DFT results

r2SCAN meta-GGA gives Y$_2$MnB$_6$ (Pbam) a mean atoms-in-molecules (AIM) basin volume for Y of 12.5 Å3, a mean atoms-in-molecules (AIM) basin volume for Mn of 10.7 Å3 and a mean atoms-in-molecules (AIM) basin volume for B of 9.8 Å3. r²SCAN+U predicts that V2F7 (C2/c) has an elastic stiffness C11 of 118 GPa, an elastic stiffness C12 of 21.7 GPa, an elastic stiffness C13 of 39.5 GPa, an elastic stiffness C22 of 11.9 GPa, an elastic stiffness C23 of 17.0 GPa and an elastic stiffness C33 of 121 GPa. Measurements on Li2GeO3 (Cmc21) find a volume of 10.66 Å³/atom (diffraction). optB88-vdW predicts that Li$_2$GeO$_3$ (Cc) has a cell volume per atom of 11 A^3/atom. r2SCAN meta-GGA predicts that Ba$_4$ZnO (Cmcm) has a Ba 5d contribution to N(E$_F$) in states per eV per Ba atom of 0.60, a Zn 3d contribution to N(E$_F$) in states per eV per Zn atom of 0.002 and an O 2p contribution to N(E$_F$) in states per eV per O atom of 0.039. r²SCAN+rVV10 with dielectric-dependent hybrid r²SCAN band edges gives copper gallium telluride (110) deposited on gallium antimonide (110) (remark: this method missed its lab check) a conduction band offset E$_c$(film) − E$_c$(substrate) of 0.30 eV. PBEsol+SOC predicts that CaAsH (P2$_1$/m) (remark: without LO-TO splitting) has a highest phonon wavenumber at q = 0 (without LO–TO splitting) of 1837 cm-1. r²SCAN+rVV10 predicts that TlSrCl$_3$ (Cmcm) has a cell volume per atom of 30 A^3/atom. r²SCAN + SOC predicts that LiSr2NH2 (Pnma) (remark: The holes are so heavy that they may hop rather than move in bands, which the calculation assumes) has a Seebeck coefficient α at 900 K without doping of -758 uV/K.